compound & space group & system & functional & remark & result & measured \\
\hline
TaVC & #156 & - & PBEsol & - & average volume per atom 12.2 Å^3/atom & - \\
Ta2TiCN2 & P-6m2 & - & PBEsol & - & min. optical phonon freq. at Γ (imag. as negative) 108.7 cm^-1; c-axis resistivity due to electron-phonon scattering at 300 K 53.83 μΩ·cm; total EPC strength λ 0.647; electronic mean free path at T = 300 K 3.093 nm & - \\
rock-salt YSe & - & -2% biaxial strain in the (001) plane & PBEsol & - & average volume per atom 22.2 Å^3/atom & unstrained YSe (Fm-3m): volume 23.19 Å³/atom (diffraction) \\
1T-SnS2 & - & - & optB88-vdW & - & calculated Eg (direct) 1.456 eV & smallest direct gap 2.88 eV (CdI2 type (C6), direct transition, optical absorption) \\
BiSbTe3 & #160 & nanosheet, 1 layer & PBE+D3(BJ) & - & cleavage energy 0.47 J m⁻² & - \\
Zr3N2S2Cl2 & #164 & - & r²SCAN+rVV10 & - & D_calc 4.17 g/cm^3; ΔE vs. competing phases 6 meV per atom; atomisation energy per atom 6.09 eV/atom & - \\
charge-neutral OV centre in cubic (3C) SiC subjected to (+0.8, +0.8, 0)% strain & - & - & ΔSCF r²SCAN with Berry-phase dipoles & - & Stark dipole Δμz -0.671 D & - \\
KSrHg2 & #123 & - & PBEsol with the coupling to phonons & - & Sommerfeld constant γ 16.57 mJ/(mol K²) & - \\
VNi4Si & #31 & - & r2SCAN & - & largest local moment 0.44 μ_B; saturation magnetization 0.15 T; magnitude of the spin polarization at the Fermi level 27 %; E(lowest non-FM order) − E(FM) 5.4 meV per magnetic atom & - \\
Mg4S3Te & Pm & - & MACE-MPA-0 (machine-learned potential) & - & average volume per atom 25.8 Å^3/atom & - \\
HfZrS2Se2 & #156 & - & PBE+D3(BJ) & - & calculated largest gap near EF 0.458 eV; calculated gap between the highest occupied and lowest unoccupied levels 0.458 eV & - \\
GeBiSbTe4 & R3m & sheet, 2 layers & r²SCAN+rVV10 & - & cleavage energy 0.31 J m⁻² & - \\
V2O5 & #12 & - & r²SCAN+rVV10 & - & net spin moment 0.00 μB per atom & - \\
Sb2TeSe2 & #166 & - & r²SCAN+D4 & - & net spin moment 0.00 μB per atom & - \\
CsNa2Sb & #59 & - & r2SCAN & - & D_calc 3.18 g/cm^3; ΔE vs. competing phases -9 meV per atom; atomisation energy per atom 1.91 eV/atom & - \\
L12 TiPd3 & - & - & PBEsol & doubtful & density of states within about 0.2 eV of the Fermi energy 0.322 states/eV per atom & - \\
CsTaB2O6 & #8 & - & PBE0 & - & calculated smallest valence-to-conduction band separation at the same k-point 6.24 eV; D_calc 4.88 g/cm^3 & - \\
Ni2VGa & Fm-3m & double counting: fixed, kelvin: 600 & PBEsol+DMFT at 600 K with a fixed double counting, paramagnetic & - & energy gap from paramagnetic DMFT 0.0 eV; DFT+DMFT mass enhancement factor 1.4; DMFT-calculated electronic heat capacity coefficient per f.u. 9.8 mJ/(mol K²); largest PM-state long-lived site magnetic moment along one axis calculated with DMFT 0.4 μ_B; largest instantaneous local magnetic moment along one axis from DMFT 1.92 μ_B & - \\
Ir3Si & #221 & - & r2SCAN & - & min. optical phonon freq. at Γ (imag. as negative) 61.72 cm^-1 & - \\
LiMgSn4 & #140 & - & r2SCAN & - & integrated solar absorptance A_sol of an optically flat surface 20 %; light transmittance τv of a layer of thickness 10 nm under daylight illumination 22 % & - \\
LaB6 & #221 & - & PET-OMat, quasi-harmonic to first order (on a structure that the potential relaxed and DFT didn't) & - & average linear thermal expansion coefficient at 300 K (machine-learning potential) 5.5 ppm/K; mean linear thermal expansion coefficient from 300 to 1000 K predicted by a machine-learning potential 7.5 ppm/K; Grüneisen parameter γ at 300 K (MLIP) 1.27; MLIP-predicted coefficient of thermal expansion αa at 300 K 5.5 ppm/K; linear thermal expansion coefficient along the b axis at 300 K from a machine-learned potential 5.5 ppm/K; αc (300 K, MLIP) 5.5 ppm/K & linear thermal expansion coefficient 6.4 10⁻⁶/K (293 to 1073 K) \\
NaV2F7 & #74 & - & a test of r²SCAN+U+rVV10's magnetic order (no splitting calculated) & - & average altermagnetic splitting ⟨ΔE⟩ from HSE06 0.000 eV & - \\
TiTcRuSb & P4/nmm & - & r²SCAN+rVV10 & - & ΔE vs. competing phases -37 meV per atom; D(EF) 0.04 per eV per atom & - \\
InNb6S8 & P-3 & - & r²SCAN+rVV10 & - & D_calc 5.68 g/cm^3; ΔE vs. competing phases -5 meV per atom; atomisation energy per atom 5.77 eV/atom; D(EF) 0.19 per eV per atom & - \\
cubic BaZrO3 & Pm-3m & -2.4% uniaxial strain along [111] & rigid-ion Morse (force field) & - & min. optical phonon freq. at Γ (imag. as negative) 131.6 cm^-1 & - \\
Eu2AlF7 & C2/m & - & PBE & - & largest local moment 6.72 μ_B; saturation magnetization 1.11 T; E(lowest non-FM order) − E(FM) 0.0 meV per magnetic atom & - \\
LiAgO2 & #62 & - & a learned potential, which relaxed it where DFT didn't & - & volume V from ML-potential-only geometry optimization 11.02 Å^3/atom; ML-potential formation energy at its own relaxed geometry -0.778 eV/atom; energy above the convex hull after relaxation with a machine-learned potential alone 102 meV per atom & - \\
HgTiO3 & R3c & - & LDA & - & D_calc 8.92 g/cm^3 & - \\
B2AsSb & P-4m2 & -0.75% biaxial strain in the (001) plane & PBEsol & without LO-TO splitting & highest phonon wavenumber at q = 0 (without LO–TO splitting) 682 cm^-1 & - \\
Sr2O(CN2) & #166 & - & r2SCAN & - & average volume per atom 16.9 Å^3/atom & - \\
Na2Nb3O6 & P-62m & - & r2SCAN & - & heat of formation -2.55 eV/atom & - \\
K3AuSn4 & #59 & - & r2SCAN & - & heat of formation -0.39 eV/atom & - \\